PBE0 gives chalcopyrite CuAlSe$_2$ in I$\bar{4}$2d (at the r2SCAN geometry) a calculated smallest direct band-gap energy E$_g$,dir of 2.93 eV. Experimentally, it has a band gap of 2.67 eV (295 K).

HSE06 hybrid DFT gives cubic perovskite KVF$_3$ a calculated smallest direct band-gap energy E$_g$,dir of 3.86 eV.

HSE06 hybrid DFT predicts that rubidium zinc iron bromide (RbZnFe$_2$Br$_8$) in C2/m has a calculated smallest direct band-gap energy E$_g$,dir of 0.72 eV.

r2SCAN meta-GGA gives O4 Sc4 Se3 in Amm2 a calculated smallest direct band-gap energy E$_g$,dir of 0.92 eV.

HSE06 hybrid DFT gives C$_2$H$_2$BrN$_3$Zn in P2$_1$/c a calculated smallest direct band-gap energy E$_g$,dir of 5.85 eV and a calculated band gap including spin-orbit coupling of 5.76 eV.

r2SCAN+U gives Li7W5O16 in P1 a calculated smallest direct band-gap energy E$_g$,dir of 1.70 eV.

HSE06 hybrid DFT predicts that S1 Se5 W3 in C2/m has a calculated smallest direct band-gap energy E$_g$,dir of 1.72 eV.

HSE06 hybrid DFT predicts that C$_{10}$H$_8$BiCl$_3$N$_2$ in P$\bar{1}$ has a calculated smallest direct band-gap energy E$_g$,dir of 3.48 eV, a calculated band gap including spin-orbit coupling of 3.38 eV and a calculated SOC-corrected minimum direct gap of 3.41 eV.

r2SCAN meta-GGA predicts that AgMg(SO4)2 in P-1 has a calculated smallest direct band-gap energy E$_g$,dir of 0.39 eV.

HSE06 hybrid DFT predicts that cesium potassium chromium oxide (CsK$_2$CrO$_4$) in I$\bar{4}$2m has a calculated smallest direct band-gap energy E$_g$,dir of 2.56 eV.

HSE06 hybrid DFT gives RaCoF6 in C2/m a calculated smallest direct band-gap energy E$_g$,dir of 3.82 eV and a calculated band gap including spin-orbit coupling of 3.81 eV.

HSE06 hybrid DFT gives Cl8 H2 Mo1 Rb1 in P$\bar{1}$ a calculated smallest direct band-gap energy E$_g$,dir of 1.46 eV.